{"formula": "AlB2-type ScB₂", "xc": "isotropic Eliashberg theory in r²SCAN", "superconducting temperature by isotropic Eliashberg theory [K]": 0.1}
{"formula": "tetragonal LaMg₂Ga₂", "sg": "I4/mmm", "xc": "DFT (PBEsol)", "density [g/cm³]": 4.86, "states at Fermi level [per eV per atom]": 0.36}
{"formula": "rhombohedral ScYN₂", "sg": "R3m", "xc": "PET-OMAD-S (machine-learned potential)", "volume [Å³/atom]": 16.0}
{"formula": "rhombohedral BiIrF₆", "sg": "R3̄", "xc": "r2SCAN meta-GGA", "net moment [μB/atom]": 0.00}
{"formula": "monoclinic SnPtSe₄", "sg": "P2/m", "case": "nanosheet, 2 ML", "xc": "rVV10", "cleavage energy [J/m2]": 0.47}
{"formula": "orthorhombic Pd₈P", "sg": "Cmmm", "case": "(151) surface", "xc": "r2SCAN meta-GGA", "work function [eV]": 5.09}
{"formula": "α-Li₃N", "xc": "HSE06 with spin-orbit coupling", "valley splitting of the valence edge in HSE06 [meV]": 0.000}
{"formula": "wurtzite GaN", "case": "-3% strain applied along the [0001] axis", "xc": "DFT (PBEsol)", "mean transverse strain [%]": 0.642}
{"formula": "cubic ZrOS", "case": "ISPIN = 1", "experimental value": "ZrOS (P213): volume 15.40 Å³/atom (diffraction)", "xc": "r²SCAN+rVV10", "volume [Å³/atom]": 15.5}
{"formula": "zinc blende MnAs", "case": "double counting: fixed, kelvin: 600", "experimental value": "MnAs (P63/mmc): band gap 0 eV (a metal, no gap)", "xc": "PBEsol+DMFT at 600 K with a fixed double counting, paramagnetic", "paramagnet's gap by DMFT [eV]": 0.0, "paramagnet's largest lasting local moment along one axis by DMFT [μB]": 3.6, "largest instantaneous local moment along one axis by DMFT [μB]": 3.73}
{"formula": "beta-MnO₂", "sg": "P4₂/mnm", "experimental value": "bulk modulus 260 GPa (pyrolusite, isothermal)", "xc": "DFT (PBE)", "bulk modulus [GPa]": 224}
{"formula": "monoclinic Cd(SCN)₂", "sg": "P2₁/c", "xc": "r2SCAN meta-GGA", "electronic permittivity": 3.45, "lowest optical vibration at Γ [cm⁻¹]": 42, "highest vibration at Γ, with the longitudinal shift [cm⁻¹]": 2210}
{"formula": "orthorhombic AgMo₂O₆", "sg": "Pmmn", "xc": "r2SCAN meta-GGA", "volume [Å³/atom]": 14.2}
{"formula": "RhSbSe", "sg": "P213", "xc": "HSEsol", "net moment [μB/atom]": 0.00}
{"formula": "rock salt NaF", "experimental value": "volume 12.44 Å³/atom (303 K, diffraction)", "xc": "r²SCAN+rVV10", "volume [Å³/atom]": 11.8}
{"formula": "monoclinic K₈Ni₂Mo₃O₁₆", "sg": "C2", "case": "double counting: following, kelvin: 600", "xc": "PBEsol+DMFT at 600 K", "magnetic ions' share of the states at the poorer edge of the gap by DMFT, taken as 0 if there is no gap or a wide band sets it [%]": 68}
{"formula": "CsInHf2O6", "sg": "P-1", "xc": "r²SCAN+rVV10", "volume [Å³/atom]": 16.8}
{"formula": "tetragonal GaAlP₂", "sg": "P4̄m2", "xc": "DFT (PBE)", "volume [Å³/atom]": 20.9}
{"formula": "tetragonal InZnSb", "sg": "P4/nmm", "xc": "DFT (PBEsol)", "volume [Å³/atom]": 24.0}
{"formula": "tetragonal NbAs", "sg": "I4₁md", "xc": "vdW-DF3-opt2", "net moment [μB/atom]": 0.00}
{"formula": "monoclinic InAl₃P₄", "sg": "Pm", "xc": "HSE06 hybrid DFT", "energy of formation [eV/atom]": -0.62}
{"formula": "trigonal KAl(SO₄)₂", "sg": "P3̄m1", "xc": "TASK", "theoretical band gap [eV]": 8.50}
{"formula": "hexagonal YPtIn", "sg": "P6̄2m", "case": "ISPIN = 1", "xc": "r2SCAN meta-GGA", "energy of formation [eV/atom]": -1.13}
{"formula": "tetragonal RbF·2H₂O", "sg": "I4/mcm", "xc": "r²SCAN+rVV10", "theoretical least direct gap [eV]": 6.05}